At the DD-PBE0 level, NaCuSe [Cmcm] (at 8 GPa) shows a theoretical smallest valence-to-conduction band gap at the same k-point of 2.881 eV. According to GAM, orthorhombic HfZr2GeO8 [Cmm2] (using the HfTi2GeO8 cell parameters) has a theoretical smallest valence-to-conduction band gap at the same k-point of 2.987 eV. According to r2SCANh, monoclinic C6H14N8NiO2 [P21/c] (external pressure of 2 GPa) has a theoretical smallest valence-to-conduction band gap at the same k-point of 2.545 eV. According to DFT-HSE06, tetragonal BeZn4S5 [I-4m2] ((001)-plane biaxial strain: +2.4%) has a theoretical smallest valence-to-conduction band gap at the same k-point of 3.625 eV, an energy relative to the unstrained structure of 6.727 meV per atom and a direction-averaged in-plane stress σ_ip (positive for tension) of 2.342 GPa. At the DFT-HSE06 level, cubic NbIrSi [F-43m] shows a theoretical smallest valence-to-conduction band gap at the same k-point of 1.741 eV, a G_H of 99.06 GPa, a VRH Young's modulus of 259.4 GPa, an elastic modulus C11 of 328.5 GPa, an elastic modulus C12 of 176.0 GPa and an elastic modulus C44 of 118.0 GPa. At the CAM-B3LYP level, rhombohedral CsRb2SbF6 [R3] shows a theoretical smallest valence-to-conduction band gap at the same k-point of 8.674 eV. At the GLLB-SC level, orthorhombic barium silicide [Pnma] (+1.6% biaxial strain in (010), no Poisson relaxation) shows a theoretical smallest valence-to-conduction band gap at the same k-point of 1.933 eV. In experiments on BaSi2 (Pnma), the smallest direct gap is 1.39 eV (film, 500 nm, 295 K, direct absorption edge from photocurrent spectrum). According to mTASK, Hf3SnO8 [P-43m] has a theoretical smallest valence-to-conduction band gap at the same k-point of 5.766 eV.